Simulation summary

formula  symmetry  case  functional  remark  result  experiment
AuGa<sub>2</sub>AlSb<sub>4</sub>  C2/m  -  r2SCAN meta-GGA  -  avg. NN distance at the Au site (8 neighbors) 2.945 angstrom  -
KTlIn<sub>2</sub>Te<sub>4</sub>  I422  temperature: 300  Boltzmann equation in r2SCAN+rVV10  -  BTE-calculated mean phonon thermal conductivity κ<sub>ph</sub> at room temperature using the r²SCAN functional 0.63 W/(m K); lowest principal lattice thermal conductivity at room temperature from the phonon Boltzmann equation with r2SCAN force constants 0.37 W/(m K); lattice thermal conductivity anisotropy ratio κ<sub>max</sub>/κ<sub>min</sub> at room temperature (BTE, r2SCAN) 3.07; average phonon linewidth-to-frequency ratio at room temperature from the Boltzmann transport equation with r2SCAN 3.97 %; relative coherence contribution to the lattice thermal conductivity at room temperature (BTE, r2SCAN) 11.09 %  -
Mg4Se3S  Pmn21  at 300 K  r2SCAN+rVV10  -  median mean free path of heat-carrying phonons 120 nm; median velocity of the phonons responsible for heat conduction 2.2 km s⁻¹; median lifetime of heat-carrying phonons 54 ps  -
Sr<sub>6</sub>Co(CN<sub>2</sub>)<sub>2</sub>N<sub>3</sub>  P2<sub>1</sub>2<sub>1</sub>2  at a temperature of 300 K  r2SCAN meta-GGA  -  50% quantile of the κ<sub>L</sub>-weighted phonon frequency distribution for a 100 nm grain size 59 cm⁻¹; 90% quantile of the κ<sub>L</sub>-weighted phonon frequency distribution for a 100 nm grain size 180 cm⁻¹  -
Ga<sub>4</sub>Al<sub>3</sub>Sb<sub>4</sub>As<sub>3</sub>  Imm2  -  r2SCAN+SOC  -  calculated minimum direct energy gap 0.645 eV  -
Zr<sub>3</sub>InN  C2/m  -  r2SCAN meta-GGA  -  R at λ = 450 nm 52 %; R at λ = 550 nm 54 %; R at λ = 633 nm 54 %; R at λ = 650 nm 54 %  -
Sc<sub>3</sub>MoC<sub>3</sub>  Cmcm  -  r2SCAN meta-GGA  -  shear modulus 78.2 GPa; Young's modulus E 196 GPa; Poisson's ratio 0.26; crystal density 4.51 g/cm³; hydrostatic bulk modulus 127 GPa; Ranganathan–Ostoja-Starzewski anisotropy index 0.70  -
BaSrMnWO6  F-43m  (110) surface, ending in 2 O over BaSrMnWO2, from the bulk band edges  HSE06 hybrid DFT  -  surface ionization energy 5.63 eV  -
InHfTaO<sub>6</sub>  P-31c  at a temperature of 300 K  r2SCAN meta-GGA  -  third-order anharmonic force in classically sampled thermal configurations as a percent of the harmonic force 14; percentage contribution of four-phonon processes to the scattering of heat-carrying phonons 5; Wigner coherence term as a percentage of total κ<sub>L</sub> 5  -
Rb<sub>2</sub>Be<sub>3</sub>Se<sub>4</sub>  Ibam  -  r2SCAN meta-GGA  -  shortest Be–Se bond length 2.26 angstrom; shortest Rb–Se bond length 3.48 angstrom  -
La<sub>2</sub>Cu<sub>3</sub>ZnAl<sub>4</sub>  P-4m2  -  r2SCAN meta-GGA  -  Fermi-level DOS projected onto La 5d orbitals (per eV per La atom) 1.09; Fermi-level DOS projected onto La 4f orbitals (per eV per La atom) 0.074; Fermi-level DOS projected onto Cu 3d orbitals (per eV per Cu atom) 0.12; Fermi-level DOS projected onto Zn 3d orbitals (per eV per Zn atom) 0.015; Fermi-level DOS projected onto Al 3p orbitals (per eV per Al atom) 0.48  -
low-temperature Li<sub>3</sub>AsO<sub>4</sub>  -  -  r2SCANh  -  atomic volume 10.3 Å^3/atom  -
InAlO<sub>3</sub>  Pna2<sub>1</sub>  H<sub>i</sub>  the study of a defect (r2SCAN, against HSE06's band edges)  -  E<sub>f</sub>(defect) at E<sub>F</sub> = (E<sub>V</sub> + E<sub>C</sub>)/2 for the most favorable chemical potentials -0.54 eV  -
inverse Heusler Mn2FeAl  F-43m  -  rev-vdW-DF2+SOC  doubtful  net spin moment 0.26 μ_B/atom  -
zinc-blende AlAs  -  vanadium on the Al site  r2SCAN with HSE06 band edges  -  full width at half maximum of the emission band at room temperature for hole capture at charge -1 0.24 eV  -
Co<sub>3</sub>PtN  Pm-3m  -  HSE06 hybrid DFT  -  calculated band gap E<sub>g</sub> 0.00 eV  -
HgCd4Se5  R3m  -  r2SCAN+rVV10  -  stiffness matrix element C<sub>11</sub> 77.8 GPa; stiffness matrix element C<sub>12</sub> 44.4 GPa; stiffness matrix element C<sub>13</sub> 39.6 GPa; stiffness matrix element C<sub>33</sub> 81.7 GPa; stiffness matrix element C<sub>44</sub> 12.1 GPa; stiffness matrix element C<sub>14</sub> -6.4 GPa  -
6H-perovskite Ba<sub>3</sub>CaSb<sub>2</sub>O<sub>9</sub>  -  -  HSE06 hybrid DFT  -  calculated band gap E<sub>g</sub> 5.25 eV  -
LaMg<sub>2</sub>NbN<sub>4</sub>  Pmn2<sub>1</sub>  -  r2SCAN meta-GGA  -  largest squared electromechanical coupling factor for thickness-shear vibration 10.1 %; maximum e<sub>31</sub>,f 1.29 C m⁻²; maximum thin-film energy harvesting figure of merit 11.5 GPa  -
PdNb<sub>2</sub>S<sub>4</sub>Se<sub>2</sub>  C2/m  Al<sub>Pd</sub>, 1 out of 5  TM  doubtful: it includes the strain energy of another functional's geometry  energy of substitution -0.58 eV  -
ordered Mg<sub>0.5</sub>Zn<sub>0.5</sub>SiAs<sub>2</sub>  I-4  V<sub>Zn</sub><sup>0</sup>, at the Zn-rich extreme  r2SCAN meta-GGA  -  energy of formation with atoms fixed at their unrelaxed positions 3.10 eV  -
In8As5Sb3  R3m  -  r2SCAN meta-GGA  -  crystal density 5.558 g/cm³; average nearest-neighbour interatomic distance 2.686 angstrom; cell length a 4.440 angstrom; cell parameter along the c axis 87.08 angstrom; avg. NN distance at the In site (4 neighbors) 2.721 angstrom  -
Y<sub>3</sub>OsO<sub>7</sub>  Cmcm  -  r2SCAN meta-GGA  -  net spin moment 0.00 μ_B/atom  -
Ba2Sn2Sb2P  C2/m  -  r2SCAN+rVV10  -  stiffness matrix element C<sub>11</sub> 70.9 GPa; stiffness matrix element C<sub>12</sub> 6.8 GPa; stiffness matrix element C<sub>13</sub> 25.8 GPa; stiffness matrix element C<sub>22</sub> 76.2 GPa; stiffness matrix element C<sub>23</sub> 28.3 GPa; stiffness matrix element C<sub>33</sub> 66.7 GPa  -
chalcopyrite AgAlTe<sub>2</sub>  -  -  HSE06 hybrid DFT  -  calculated minimum direct energy gap 2.058 eV  band gap = 2.35 eV
Ba7Bi3O2  I4/mmm  neutral B interstitial, 24-atom cell  DFT-LDA  doubtful: the average over energy may be far from the value at the Fermi level itself, and can even change the other way  electronic density of states near the Fermi level (within about 0.4 eV) 0.308 states/eV per atom  -
BeGeN2  I-42d  -  r2SCAN meta-GGA  -  conduction-band effective mass 0.37 mₑ  -
CuNb<sub>13</sub>O<sub>33</sub>  C2/m  -  r2SCAN meta-GGA  has imaginary modes  high-frequency dielectric constant ε<sub>∞</sub> 5.14; optical index n 2.27; birefringence magnitude 0.094; sub-bandgap reflectance 0.151; high-frequency polarizability α<sub>∞</sub> 92.5 Å³ per formula unit; highest polar LO phonon frequency 1003 cm⁻¹  -
LiNi<sub>2</sub>P<sub>3</sub>O<sub>10</sub>  P2<sub>1</sub>/m  at a temperature of 300 K  r2SCAN+U  -  lattice thermal conductivity κ<sub>L</sub> 5.5 W/(m K); isotopically pure κ<sub>ph</sub> 5.6 W/(m K); κ<sub>L</sub> at 100 nm grain size 3.7 W/(m K); thermal diffusivity α (lattice only) 2.2 mm²/s; isochoric heat capacity Cv 2.53 MJ/(m³ K); anharmonic phonon linewidth as a percentage of phonon frequency (weighted by heat capacity) 2.0  -
andalusite-type Al<sub>2</sub>GeO<sub>5</sub>  -  conduction electrons  r2SCAN + spin-orbit coupling  -  Seebeck coefficient at room temperature and a carrier concentration of 1e+18 cm⁻³ -382 μV/K; Seebeck coefficient at room temperature and a carrier concentration of 1e+19 cm⁻³ -194 μV/K; Seebeck coefficient at room temperature and a carrier concentration of 1e+20 cm⁻³ -59 μV/K  -
Ta<sub>7</sub>Nb<sub>12</sub>N<sub>20</sub>  P-6m2  -  DFT (PBEsol)  -  E<sub>form</sub> -1.28 eV atom⁻¹  -
LaIrAl<sub>5</sub>  P4/mmm  -  r2SCAN meta-GGA  -  N(E<sub>F</sub>) including spin-orbit coupling 0.23 per eV per atom; SOC-corrected cohesive energy 4.65 eV atom⁻¹  -